Calculated properties

YPtP in P6̄m2, #187 by r2SCAN → volume 19.0 Å^3/atom
c-boron arsenide, +3% biaxial strain in the (001) plane by PET-OMat-S+D3(BJ) (machine-learned potential) → volume 14.2 Å^3/atom [expt.: unstrained BAs (F-43m): volume 13.63 Å³/atom (diffraction)]
AuBiAs6P8 in Pnma by r2SCAN → volume 24.6 Å^3/atom
Ti₂VC₂N in I4mm, #107 by PET-OMat-S (machine-learned potential) → volume 9.6 Å^3/atom
ScZr₂Ga₂ in P4/mbm, #127 by PBEsol → volume 19.4 Å^3/atom
Sm(SeO₃)F in P2₁/m, #11 by r2SCAN → volume 17.9 Å^3/atom
TiAu₂Cd in Fm3̄m, #225 by PBE → volume 18.1 Å^3/atom
SmFe₂B₂ in Fddd, #70 by r2SCAN → volume 12.8 Å^3/atom
TiNi₂Zn in Fm3̄m, #225 by r2SCAN → volume 12.3 Å^3/atom
KGe₅As₅P₂ in Pmc2₁, #26 by r²SCAN+rVV10 → volume 27.9 Å^3/atom
P4O2S6 in C2/c by r²SCAN+D4 → volume 22.4 Å^3/atom
Rb₂W₃Mo₃S₆ in P6̄, #174 by r²SCAN+rVV10 → volume 21.9 Å^3/atom
MnSn₂ (manganese distannide) in I4/mcm, #140 by PBE → volume 20.1 Å^3/atom [expt.: volume 20.13 Å³/atom (diffraction)]
ScB₃O₆ in R3, #146 by r2SCAN → volume 7.9 Å^3/atom
NaAgSe in P4₂/mmc, #131 by r2SCAN → volume 23.1 Å^3/atom
ZrPdSn in F-43m by PBEsol → volume 20.9 Å^3/atom [expt.: volume 21.05 Å³/atom (diffraction)]
monoclinic magnesium nickel hydride by r²SCAN+rVV10 → volume 9.4 Å^3/atom [expt.: Mg2NiH4 (C2/m): volume 9.81 Å³/atom (diffraction)]
Cs₄Ni₂Ti₂O₉ in C2, #5 by r²SCAN+U → volume 17.3 Å^3/atom
LiBO₂ (lithium metaborate) in P2₁, #4 by r²SCAN+rVV10 → volume 9.1 Å^3/atom [expt.: LiBO2 (P21/c): volume 9.26 Å³/atom (diffraction)]
Pb₂SnF₆ in Imm2, #44 by PBE → volume 17.9 Å^3/atom
BiCdO2Cl in I4mm by r²SCAN+rVV10 → volume 17.7 Å^3/atom [expt.: BiCdO2Cl (P21/m): volume 18.65 Å³/atom (293 K, diffraction)]
In₂GaP₂As in I4̄m2, #119 by LDA → volume 23.8 Å^3/atom
K₂PdP₂ in Cmcm, #63 by r²SCAN+rVV10 → volume 25.7 Å^3/atom [expt.: volume 26.05 Å³/atom (diffraction)]
Li₆Mg₅In₄Cl₂₀ in I4/mmm, #139 by r²SCAN+rVV10 → volume 22.3 Å^3/atom